DFT results

Within DD-r2SCANH with spin-orbit coupling, Li3NbO4 (Pmn21) is found to have a calculated energy band gap of 8.76 eV.
rhombohedral AlAuAg2Y4 (R-3m) was studied in r2SCAN meta-GGA, where its Bader partial charge averaged over Y sites equals 1.59 e, its Bader partial charge averaged over Ag sites equals -1.44 e, its Bader partial charge averaged over Au sites equals -2.12 e and its Bader partial charge averaged over Al sites equals -1.36 e.
Within HSE06 hybrid DFT, orthorhombic VTiNa2O5 (Cmc21) is found to have a calculated smallest direct band-gap energy Eg,dir of 3.32 eV.
trigonal MgBiAtO6 (P312) was studied in r2SCAN meta-GGA, where its me* (DOS) equals 1.1 m_0, its CB effective density of states at room temperature equals 2.9e+19 cm⁻³, its spacing of the two lowest CBs equals 3.89 eV, its effective mass of holes equals 0.60 m_0, its hole DOS effective mass equals 0.89 m_0 and its valence band effective density of states Nv at room temperature equals 2.1e+19 cm⁻³.
orthorhombic LiMoO6As (Pna21) was studied in r2SCAN meta-GGA, where its E(VB) − E(VB−1) equals 0.00 eV.
The titanium self-interstitial (Ti_i) in monoclinic Ti2Sr5N6 (C2/c) was studied in DD-RSH-CAM (remark: further charges may be stable), where its transition level (4+/3+) above Ev equals 1.66 eV, its transition level (4+/3+) below Ec equals 1.42 eV, its triple donor level (3+/2+) above Ev equals 2.29 eV, its triple donor level (3+/2+) below Ec equals 0.79 eV, its transition level (2+/0) above Ev equals 2.64 eV and its transition level (2+/0) below Ec equals 0.44 eV.
tetragonal Pt2LaBa (P4/mmm) was studied in r2SCAN meta-GGA, where its Fermi-level density of states equals 0.51 per eV per atom.
LaTaN2O (P3221) was studied in HSE06 hybrid DFT, where its calculated Eg (direct) equals 2.421 eV, its median of the optical transition energies equals 6.707 eV and its energy relative to the Fmmm phase equals -31.00 meV per atom. In experiments on LaTaN2O (alloy, Imma), the band gap is 2.0 eV (optical measurement).
orthorhombic InZn3Au4 (Pmma) was studied in r2SCAN meta-GGA, where its position of the reflectivity dip equals 600 nm and its reflectivity at the dip wavelength equals 75 %.
Within r2SCAN meta-GGA, cubic Yb (Fm-3m) (NM calculation) is found to have a calculated energy band gap of 0.00 eV. Experimentally, Yb (Fm-3m) has a band gap of 0 eV (a metal, no gap).
a tetragonal GeO2(100)/CdSnP2(110) junction was studied in r2SCAN+rVV10 with HSE06 band edges, where its hole barrier from GeO2 into CdSnP2 equals -2.56 eV and its electron barrier from CdSnP2 into GeO2 equals -0.0115 eV.
Within HSE06 hybrid DFT, a cadmium-for-titanium substitution (Cd_Ti) in O66.67Ti33.33 glass (remark: this method failed its lab check; a learned potential made the glass) is found to have a std. dev. of the 0/-2 charge transition level (above VBM, over sites) of 0.15 eV.
Within r2SCAN meta-GGA, orthorhombic PtNiW (Imm2) is found to have a position of the reflectivity dip of 740 nm and a reflectivity at the dip wavelength of 57 %.
Within DFT (PBEsol), tetragonal Ag2SeI4 (I4/m) is found to have a minimum optical phonon frequency ω_min at the Γ point (imaginary modes negative) of 34.46 1/cm, a ⟨ε∞⟩ of 7.723 and a n_avg (long-wavelength limit, mean over directions) of 2.779.
AgInTe2 (Pna21) was studied in HSE06 + spin-orbit coupling, where its intrinsic σ/τ at 600 K equals 0.00071 ×10¹⁸ per Ω m s and its intrinsic σ/τ at 900 K equals 0.020 ×10¹⁸ per Ω m s.
Within EAM (force field), tetragonal AuPtPdTi (I-4m2) is found to have an incompressibility of 172 GPa.